First-principles data

HSE06 hybrid DFT predicts that ZrPt3B (zirconium platinum boride) [No. 221] has a volume per atom of 15.3 Å^3/atom.
Measurements on BiVO4 (Pbcn) find a volume of 13.51 Å³/atom (diffraction). HSE06 hybrid DFT gives tetragonal scheelite BiVO4 [I41/a] a volume per atom of 12.7 Å^3/atom.
When unstrained WS2 (R3m) is measured, the volume is 17.74 Å³/atom (diffraction). rev-vdW-DF2 predicts that 3R-WS2 [R3m] (+1% uniaxial strain along [1-100]) has a volume per atom of 18.1 Å^3/atom.
In experiments on unstrained CaWO4 (I41/a), the volume is 13.04 Å³/atom (298 K, diffraction). GGA-PBEsol predicts that CaWO4 [I41/a] (+3% uniaxial strain along [001]) has a volume per atom of 13.0 Å^3/atom.
PET-OMat-S (machine-learned potential) predicts that BAl2PSb2 [No. 44] has a volume per atom of 22.7 Å^3/atom.
optB88-vdW predicts that Ti4RuIrSi4 (titanium ruthenium iridium silicide) [No. 12] has a volume per atom of 14.9 Å^3/atom.
r2SCAN meta-GGA predicts that Al3N2P [No. 44] (under biaxial strain of -1.6% in the (001) plane) has a volume per atom of 12.9 Å^3/atom.
r2SCAN+D3(BJ)-ATM predicts that CaAg3Ge (calcium silver germanide) [No. 99] has a volume per atom of 20.7 Å^3/atom.
r2SCAN meta-GGA gives the Pd-Ag-Au-Sn compound Pd6Ag3AuSn2 [No. 8] a volume per atom of 16.5 Å^3/atom.
r2SCAN+D3(BJ) predicts that BaBi2O4 (barium bismuth oxide) [No. 12] (under an applied pressure of 1.5 GPa) has a volume per atom of 18.1 Å^3/atom.
r2SCAN meta-GGA gives the Sr-Ru-Ga compound SrRuGa3 [No. 12] a volume per atom of 20.2 Å^3/atom.
GGA-PBEsol gives the Ti-Mo-Ru compound Ti2Mo2Ru [No. 139] a volume per atom of 14.8 Å^3/atom.
r2SCAN+rVV10 predicts that MgCoCuZn2As3 [No. 166] has a volume per atom of 16.9 Å^3/atom.
AM05 predicts that LiCa2AgCl6 (lithium calcium silver chloride) [No. 146] has a volume per atom of 24.5 Å^3/atom.
PBEsol+D3(BJ) gives Cu2AsCl [P3m1] a volume per atom of 15.7 Å^3/atom.
r2SCAN meta-GGA predicts that ScGaSi (scandium gallium silicide) [No. 63] has a volume per atom of 17.5 Å^3/atom.
r2SCAN+rVV10 gives Nb3Ir4In2Sb3 (niobium iridium indium antimonide) [No. 215] a volume per atom of 20.0 Å^3/atom.
r2SCAN+U+rVV10 gives CuCrO4 (copper chromium oxide) [No. 2] a volume per atom of 11.7 Å^3/atom.
HSE06 hybrid DFT gives Hf4Si2CP [P-3m1] a volume per atom of 16.8 Å^3/atom.
r2SCAN meta-GGA predicts that YTiF6 (yttrium titanium fluoride) [No. 225] (under biaxial strain of -0.5% in the (110) plane) (remark: doubtful: the run may have ended in a false, metastable or unconverged electronic or spin state) has a volume per atom of 17.7 Å^3/atom.
GGA-PBEsol gives PbNb6S16 [Amm2] a volume per atom of 22.0 Å^3/atom.
GGA-PBEsol gives Si5C3 [No. 160] (-1% axial strain in the [0001] direction) a volume per atom of 12.2 Å^3/atom.
HISS gives the W-Ru-Ti compound W3Ru4Ti [No. 139] a volume per atom of 14.5 Å^3/atom.
PET-OMAD-S (machine-learned potential) gives GaAl6Sb4As3 [No. 160] (under biaxial strain of +1.5% in the (0001) plane) a volume per atom of 26.9 Å^3/atom.